Simulation summary

* non-crystalline Al$_{28.2}$Sr$_{9.4}$K$_{7.2}$O$_{55.3}$: r2SCAN+rVV10 (remark: a learned potential made the glass) density 3.13 g/cm³
* MgIrGe (space group P4/nmm, no. 129): DFT (r2SCAN) interband ε2 (3 eV) 9.9, interband ε2 (5 eV) 8.5
* ordered Sc$_{0.125}$Al$_{0.875}$N (space group Cm, no. 8), antisite aluminum on the nitrogen sublattice, Wyckoff 4b, (x, y, z) = (0.03, 0.26, 0.18): r2SCAN with HSE06 band edges (remark: further charges may be stable) transition level above valence band (+1/0) 3.53 eV, transition level below conduction band (+1/0) 1.81 eV, transition level above valence band (0/-1) 5.14 eV, transition level below conduction band (0/-1) 0.21 eV
* K$_2$Hf$_3$OF$_{12}$ (space group R$\bar{3}$m, no. 166), calculated at 300 K: DFT (r2SCAN) median speed (heat carriers along the best direction) 2.0 km/s, median lifetime (heat carriers along the best direction) 5.3 ps
* Ca$_3$Ag$_2$In$_4$ (space group C2/m, no. 12), (20$\bar{1}$) surface plane, outermost layer Ca, subsurface Ag and, on the other side, outermost layer Ag, subsurface Ca: DFT (r2SCAN) mean surface energy 0.84 J/m², mean tensile surface stress averaged over directions 0.2 N/m
* cubic BN, complex formed by beryllium at the boron position and beryllium at the boron position: hybrid DFT (HSE06) (remark: a level of Be_B–Be_B(0) may be missing) transition level above valence band (0/-1) 0.25 eV, transition level below conduction band (0/-1) 5.54 eV
* tetragonal TlSe (space group I4/mcm, no. 140): r2SCANh calculated least direct gap 1.42 eV [measured: smallest direct gap 0.99 eV (in the basal plane, polarised optical measurement)]
* SrAg$_2$Au (space group Cmcm, no. 63): DFT (r2SCAN) bulk modulus 64 GPa
* Cd$_4$OS$_3$ (space group Pmn2$_1$, no. 31): DFT (r2SCAN) largest shear thickness coupling k2 9.1 %, largest clamped film e31f 0.68 C/m², largest harvesting figure 4.8 GPa
* Ra$_2$SrF$_6$ (space group Immm, no. 71): DFT (r2SCAN) mean Bader basin volume (Ra) 27.8 Å³, mean Bader basin volume (Sr) 17.3 Å³, mean Bader basin volume (F) 16.6 Å³
* AgZrTiS4 (space group Imm2): DFT (r2SCAN) volume 21 Å³ per atom
* LaRh$_2$IrAl$_4$ (space group R$\bar{3}$m, no. 166): DFT (r2SCAN) field gradient Vzz (La) 1.36 ×10²¹ V/m², field gradient's asymmetry (La) 0.00, quadrupole coupling size (La) 6.78 MHz, highest NQR line (La) 1.45 MHz, field gradient Vzz (Rh) -2.35 ×10²¹ V/m², field gradient's asymmetry (Rh) 0.00
* Ba2CaCuFe2F14 (space group C2/c): r2SCAN+U site moments (Cu) -0.79 μB, site moments (Fe) 4.06 μB
* WReC$_2$ (space group P6$_3$/mmc, no. 194): DFT (r2SCAN) volume 10 Å³ per atom
* CuZn2F8 (space group P-1): r2SCAN + spin-orbit coupling orbital moments (spins along [−0.66 1 −0.14], Cu) 0.014 μB, orbital moments (spins along [0.11 0.31 1], Cu) 0.031 μB
* ZrGe$_3$ (space group Pmma, no. 51): DFT (r2SCAN) formation energy -0.4 eV per atom
* HfSSe/WTe$_2$ van der Waals heterostructure: r2SCAN+rVV10 with HSE06 band edges (remark: unreliable, as it has next to no gap) electron barrier from the lower sheet into the upper -1.10 eV
* LiBaF3 (space group Pm-3m): r2SCAN0 static dielectric constant 12 [measured: static permittivity 11.71 (cubic)]
* tetragonal zircon BiVO4 (space group I41/amd): vdW-DF3-opt2 isotropic shear modulus 35.7 GPa, isotropic Young's modulus 97.4 GPa, isotropic Poisson's ratio 0.364, elastic constant C11 201 GPa, elastic constant C12 43.4 GPa, elastic constant C13 85.9 GPa
* Ni$_2$Cu$_2$Sn (space group I4mm, no. 107): DFT (r2SCAN) lowest optical phonon at the zone centre (negative if imaginary) 110.2 cm⁻¹
* Y$_4$Zr$_4$O$_5$N$_4$I$_6$ (space group P$\bar{4}$m2, no. 115): hybrid DFT (HSE06) calculated band gap 2.2 eV
* FeRuP$_2$ (space group Imm2, no. 44): DFT (PBEsol) volume 12 Å³ per atom
* K$_2$Dy$_2$PaS$_6$ (space group C2/m, no. 12): r2SCAN+rVV10 mean electron effective mass 1.30 electron masses
* TlCaI$_3$ (space group Cmcm, no. 63): r2SCAN + spin-orbit coupling r2SCAN gap with the coupling 3.27 eV
* Sr$_2$PtHg (space group Amm2, no. 38): r2SCAN+rVV10 volume 29 Å³ per atom
* amorphous Sn68In32 oxide: r2SCAN+rVV10 (remark: a learned potential made the glass) Cahill-Pohl minimum thermal conductivity at 300 K 0.93 W/(m K), Cahill-Pohl minimum thermal conductivity at high temperature 1.0 W/(m K), longitudinal speed of sound 5.04 km/s, transverse speed of sound 2.57 km/s
* Pb$_2$HfZrO$_6$ (space group P1, no. 1), at 6 gigapascals: HISS calculated smallest direct gap 4.329 eV
* Zr$_3$Ir$_2$PdZn$_3$ (space group P$\bar{6}$2m, no. 189): DFT (r2SCAN) mean interband ε2 from 800 to 2500 nm 44
* non-crystalline Hf$_{19.1}$Al$_{8.7}$Si$_{4.5}$Ti$_{2.4}$O$_{65.2}$: r2SCAN+rVV10 (remark: a learned potential made the glass) density 6.857 g/cm³, Young's modulus 134.154 GPa, mean coordination of the cations 5.570, mean bond length 1.989 Å, formation energy -3.463 eV/atom
* Na$_3$PtO$_4$ (space group P2/c, no. 13): DFT (r2SCAN) electrons per atom (filled shells, Pt 5d) 7.4, band centre from the valence band top (filled shells, Pt 5d) -4.47 eV, electrons per atom (filled shells, O 2p) 5.0, band centre from the valence band top (filled shells, O 2p) -2.80 eV
* D023 Pd$_3$Tl: DFT (r2SCAN) bulk modulus 150 GPa
* HfReB$_4$ (space group Pbam, no. 55): r2SCAN, with independent particles film's extinction coefficient k at 193 nm 1.99, film's refractive index n at 193 nm 2.28, thickness for an optical density of 3 at 193 nm 52 nm